First-principles data

When CuS2O7 (space group P-1) is calculated with DFT-r2SCAN, the average on-site IFC (Cu) is 188 N/m, the average on-site IFC (S) is 1222 N/m and the average on-site IFC (O) is 389 N/m.

When FePt$_2$Pd (space group P4/mmm) is calculated with DFT-HSE06 (remark: not the ground state), the B$_0$ is 213 GPa.

We ran r²SCAN+rVV10 on Na$_2$CaGeCl$_6$ (space group R3) and found that its formation energy relative to the convex hull is 40 meV/atom, its atomization energy per atom is 3.59 eV per atom and its crystallographic density D$_x$ is 2.45 g/cm3.

We ran r²SCAN with HSE06 band edges on the Na$_\text{Si}$ defect in zincblende Ge$_{0.5}$Si$_{0.5}$ and found that its number of unpaired spins in charge state +1 is 0.00, its number of unpaired spins in charge state 0 is 1, its number of unpaired spins in charge state -1 is 0.00 and its number of unpaired spins in charge state -2 is 1.

We ran r²SCAN with HSE06 band edges on the Pr$_\text{Bi}$ defect in Bi$_3$In$_5$S$_{12}$ (space group C2/m) (Wyckoff site 4i, x = 0.32, y = 0, z = 0.77) (remark: 4f levels left out) and found that its (+2/0) transition level above the valence band is 0.61 eV and its (+2/0) transition level below the conduction band is 1.48 eV.

When HfTaN (space group C2/m) is calculated with DFT-HSE06, the theoretical band gap including spin-orbit coupling is 0.00 eV.

We ran r²SCAN+U shifted to the HSE06 gap on CoAl$_2$O$_4$ (space group P3m1) and found that its n$_∞$ is 1.77, its electronic dielectric constant is 3.14, its refractive index n (λ = 589 nm) is 1.79, its Δn (long-wavelength limit) is 0.002, its 589 nm birefringence is 0.002 and its Abbe number V$_d$ is 57. Measurements on CoAl2O4 (Fd-3m) find a refractive index of 1.74 (pigment, visible light).

When ScRuPdGa (space group F-43m) is calculated with DFT-r2SCAN, the R at λ = 450 nm is 46 %, the R at λ = 550 nm is 42 %, the R at λ = 633 nm is 49 % and the R at λ = 650 nm is 49 %.

We ran MS0 on ordered Ta$_{0.75}$Nb$_{0.25}$W (space group I4mm) and found that its formation energy per atom is -0.1 eV per atom.

When LaTe$_3$ (space group Cmcm) is calculated with revPBE (remark: it relaxed far from the starting structure), the V/N is 41 A^3/atom.

We ran r²SCAN+SOC on AgRuCl6 (space group R-3) and found that its magneto-crystalline anisotropy energy density K$_{MCA}$ is 0.27 MJ/m³ and its MCA energy is 0.32 meV per magnetic atom.

We ran DFT-r2SCAN on Cs$_2$KTlF$_6$ (space group Fm$\bar{3}$m) and found that its bulk-to-shear modulus ratio is 2.22, its longitudinal sound velocity v$_L$ is 3.37 km s⁻¹, its transverse elastic wave velocity v$_t$ is 1.79 km s⁻¹, its Debye-averaged speed of sound is 2.00 km s⁻¹, its T$_D$ is 217 K and its κ$_L$,min is 0.51 W/(m K).

We ran r²SCAN shifted to the HSE06 gap on Rb$_2$CrF$_8$ (space group C2/m) and found that its photon energy at which the direct absorption coefficient reaches 10 μm⁻¹ is 4.44 eV and its direct absorption coefficient at 589 nm is 0.00 per μm.

When Ag$_5$AlF$_8$ (space group I$\bar{4}$) is calculated with DFT-r2SCAN, the formation energy per atom is -1.8 eV per atom.

When ramsdellite TiO2 (space group Pnma) is calculated with r²SCAN+rVV10, the V/N is 11 A^3/atom. Measurements on it find a volume of 11.43 Å³/atom (diffraction).

We ran r²SCAN with HSE06 band edges on the H$_\text{i}$ defect in BiBO$_3$ (space group P2$_1$/c) (under the most favorable growth conditions for the defect) and found that its defect formation energy at mid-gap is 0.99 eV.

When Pt2Si (space group P-62m) is calculated with DFT-PBEsol, the softest optical mode frequency at q = 0 (negative if unstable) is 47.07 cm⁻¹.

We ran DFT-r2SCAN on YHfCu$_{10}$ (space group Pmmm) and found that its a-axis lattice constant is 4.038 angstrom, its cell length b is 4.906 angstrom and its c is 8.488 angstrom.

When ZrGeTeSe$_3$ (space group Cmc2$_1$) is calculated with r²SCAN+SOC (remark: The undoped crystal's own electrons and holes change the coefficient by 10 μV/K or more up to 10¹⁸ per cm³ at 600 K and up to 10¹⁹ at 900 K, and the second set's often at heavier doping and lower temperature too. Those values hang on the gap, and on giving electrons and holes the same relaxation time. r2SCAN usually makes a gap too narrow. HSE06 gives these bands a gap of 0.86 eV), the thermopower S (undoped, a direction, 300 K) is -522 μV/K, the thermopower S (undoped, a direction, 600 K) is -280 μV/K, the thermopower S (undoped, a direction, 900 K) is -185 μV/K, the b-axis Seebeck coefficient α$_b$ (undoped, T = 300 K) is 215 μV/K, the b-axis Seebeck coefficient α$_b$ (undoped, T = 600 K) is 153 μV/K and the b-axis Seebeck coefficient α$_b$ (undoped, T = 900 K) is 139 μV/K.

We ran SevenNet-l3i5 (machine-learned potential) on monoclinic InVO$_4$ (space group C2/m) and found that its V/N is 14 A^3/atom. In experiments on InVO4 (Cmcm), the volume is 13.53 Å³/atom (diffraction).

We ran r²SCAN+rVV10 on Ba2Rh3 (space group P-3m1) and found that its DOS at E$_F$ is 1.53 per eV per atom.

When KNH$_2$ (space group P2$_1$/m) is calculated with GW (G0W0@r²SCAN), the theoretical band gap is 5.1 eV.

We ran r²SCAN+rVV10 on SrNb$_3$Se$_6$ (space group P6$_3$/mcm) and found that its V/N is 25 A^3/atom.

We ran DFT-r2SCAN on A15 Ti$_3$Ir and found that its crystallographic density D$_x$ is 8.90 g/cm3.

We ran DFT-r2SCAN on triclinic Tl2SeSO5 (space group P1) and found that its softest optical mode frequency at q = 0 (negative if unstable) is 28.49 cm⁻¹.

We ran r²SCAN+rVV10 on Cs$_2$AgBr$_3$Cl (space group Amm2) and found that its chlorine electric field gradient (V$_{zz}$) is 13.7 ×10²¹ V/m², its EFG asymmetry parameter η at the Cl site is 0.23, its magnitude of e²qQ/h at the Cl site is 27.1 MHz and its highest pure quadrupole resonance frequency of chlorine is 13.7 MHz.

When Sc$_2$Ni$_3$Si$_2$ (space group Pbam) is calculated with DFT-r2SCAN, the scandium electric field gradient (V$_{zz}$) is 2.09 ×10²¹ V/m², the EFG asymmetry parameter η at the Sc site is 0.83, the magnitude of e²qQ/h at the Sc site is 11.1 MHz, the highest pure quadrupole resonance frequency of scandium is 2.21 MHz, the silicon electric field gradient (V$_{zz}$) is -2.02 ×10²¹ V/m² and the EFG asymmetry parameter η at the Si site is 0.70.

We ran vdW-DF3-opt1 on Nb$_3$Se (space group Pm$\bar{3}$n) and found that its V/N is 17 A^3/atom.

When YbTl$_3$ (111) (space group Pm$\bar{3}$m) (slab thickness = 5.4 Å) is calculated with DFT-r2SCAN (remark: 4f levels left out), the theoretical band gap is 0.0 eV.

We ran DFT-HSE06 on SrCrF$_6$ (space group P312) and found that its theoretical band gap is 3.2 eV.

When FeCuAl2 (space group P4/mmm) is calculated with DFT-r2SCAN, the B$_0$ is 136 GPa.

When holes in PrAsS (space group Pnma) is calculated with r²SCAN+SOC (remark: The undoped crystal's own electrons and holes change the coefficient by 10 μV/K or more up to 10¹⁸ per cm³ at 300 K, up to 10¹⁹ at 600 K and up to 10²⁰ at 900 K, and the second set's often at heavier doping and lower temperature too. Those values, of which some even have their sign reversed, hang on the gap, and on giving electrons and holes the same relaxation time. r2SCAN usually makes a gap too narrow. In the DFT code and without spin-orbit coupling, HSE06 gives these bands a gap of 0.05 eV), the Seebeck coefficient at 300 K and a carrier concentration of 1e+18 cm⁻³ is 73 μV/K, the Seebeck coefficient at 300 K and a carrier concentration of 1e+19 cm⁻³ is 152 μV/K, the Seebeck coefficient at 300 K and a carrier concentration of 1e+20 cm⁻³ is 39 μV/K and the Seebeck coefficient at 300 K and a carrier concentration of 1e+21 cm⁻³ is 40 μV/K.